formula, symmetry, system, functional, remark, result, expt.
P-3m1 PtSe2(0001) on P4/nmm LaCuOSe(100), -, -, r2SCAN+rVV10, this method failed a lab check: work of separation, work of interfacial separation 0.457 J m⁻², -
CuSr2O2Br, "R-3m, #166", -, r²SCAN, -, lattice constant a 4.043 Å; unit cell dimension c 28.32 Å, "a = 4.024, c = 28.511 Å (diffraction)"
Pt2IrNi9, "C2/m, #12", -, r²SCAN, -, shear modulus of elasticity 101 GPa; Young's modulus 264 GPa, -
NiAs-type AlAs, "P63/mmc, #194", "Zr on the Al site, 1 out of 18", r²SCAN, -, energy of substitution -1.60 eV, -
IrBa6O2, "C2/m, #12", -, r2SCAN+rVV10, -, elastic constant C11 18.4 GPa; elastic constant C12 4.3 GPa; elastic constant C13 9.0 GPa; elastic constant C22 30.5 GPa; elastic constant C23 7.9 GPa; elastic constant C33 28.5 GPa, -
Cu2LuLaO4, "P-3m1, #164", -, PBEsol, -, lowest optical-branch frequency at the BZ center (negative for an imaginary mode) 24.31 1/cm, -
Ag5IO6, "R-3c, #167", based on the r2SCAN crystal structure, "G0W0 and the Wannier-Mott model, for the lowest exciton, which may be dark or indirect", with the binding by the Wannier–Mott model, theoretical opt. band gap 0.95 eV, band gap 1.4 eV (optical)
MgMnP2O7, C2, -, r2SCAN+U, -, shear modulus of elasticity 59.0 GPa; Young's modulus 153 GPa; Poisson's ratio ν 0.30; ρ 3.47 g/cm^3; bulk modulus 124 GPa; universal anisotropy 0.98, -
erniggliite (SnTl2As2S6), -, -, r2SCAN+rVV10, -, shear modulus of elasticity 18.3 GPa; Young's modulus 47.1 GPa; Poisson's ratio ν 0.29; ρ 5.22 g/cm^3; bulk modulus 33.2 GPa; universal anisotropy 1.2, "density 5.24 g/cm³ (erniggliite, X-ray density)"
Ga2PdHf6, "P-62m, #189", -, r²SCAN, -, average interband ε₂ between 800 and 2500 nm 26, -
SrMg5Sb4, P-3m1, electrons, HSE06+SOC, -, largest ratio of power factor to scattering time at room temperature 16 ×10¹⁰ W/(m K² s); largest ratio of power factor to scattering time at 600 K 33 ×10¹⁰ W/(m K² s); largest ratio of power factor to scattering time at 900 K 48 ×10¹⁰ W/(m K² s), -
Pt8Cr2Mo, "C2/m, #12", -, r²SCAN, -, Mo-4d N(EF) per eV per Mo atom 1.19; Cr-3d N(EF) per eV per Cr atom 0.95; Pt-5d N(EF) per eV per Pt atom 0.66, -
CsBaAsSe4, Pnma, -, r2SCAN+rVV10, -, theoretical energy band gap 0.57 eV, -
MoSi, "P4/nmm, #129", -, r²SCAN, -, "DOS within ~0.2 eV of EF 0.326 states/eV per atom; Fermi velocity averaged over the Fermi surface 4.534 10⁵ m/s; orientationally averaged unscreened plasma frequency 3.829 eV; bare in-plane plasma frequency ωp,ab 4.004 eV; bare c-axis plasma frequency ωp,c 3.453 eV; direction-averaged resistivity scaling figure of merit (ρ0λ) 18.50 10⁻¹⁶ Ω m²", -
MgSnAs2O8, "C2/m, #12", evaluated at temperature T = 600 K, r²SCAN, -, frequency below which phonons contribute 50% of κL in 100 nm grains 88 1/cm; frequency below which phonons contribute 90% of κL in 100 nm grains 270 1/cm, -
GaKF4, "Cmcm, #63", -, HSE06, -, theoretical energy band gap 7.96 eV, -
NiAg2O2, "C2/m, #12", -, r2SCAN+DMFT at 600 K with no U on the anions, -, ∫σ_DMFT(ω)dω/∫σ_band(ω)dω for ħω below 0.5 eV 67 %; T_vis of a 10 nm film from DMFT 45.1 %; fraction of incident solar energy absorbed by the flat metal surface in DMFT 53 %; α(633 nm) from DMFT 40.5 per μm; DMFT-calculated reflectivity R at λ = 633 nm 40 %; paramagnetic gap from the DMFT optics calculation 0.0 eV, "band gap 0 eV (a metal, no gap)"
Ti6OS2, C2/m, -, r²SCAN, -, ρ × λ (worst axis) 28.5 ×10⁻¹⁶ Ω m², -
W2Ta2O11, "C2, #5", -, "r2SCAN+U, of the electrons alone, at long wavelengths", -, birefringence Δn 0.111; RI 2.207, -
TlP5, "Pmc21, #26", evaluated at temperature T = 300 K, r²SCAN, -, lattice contribution to the thermal conductivity parallel to a 1.9 W m⁻¹ K⁻¹; LTC along the b-axis 0.21 W m⁻¹ K⁻¹; lattice thermal conductivity along [001] 0.42 W m⁻¹ K⁻¹, -
Zr2ON2, "P1, #1", "Al on the Zr site, 1a position with (x, y, z) = (0.79, 0.32, 0.04)", DD-RSH-CAM, -, acceptor ionization energy (0/-) 0.86 eV; acceptor level (0/-) below Ec 2.08 eV, -
Ti7MnSr6Ba2O22, "Cmm2, #35", -, r2SCAN+U, -, ΔE_hull 64 meV atom⁻¹; ρ 5.23 g/cm^3, -
BaRaGe, "F-43m, #216", -, r²SCAN, -, net magnetic moment μ 0.00 μB per atom, -
GeN, "Cmc21, #36", -, r²SCAN, -, volume per atom 14.8 Å^3/atom, -